LaF3 (P63/mmc, 8 atoms per cell, diffraction) by measurement -> conventional cell volume 109.6 Å³, or 13.70 Å³ per atom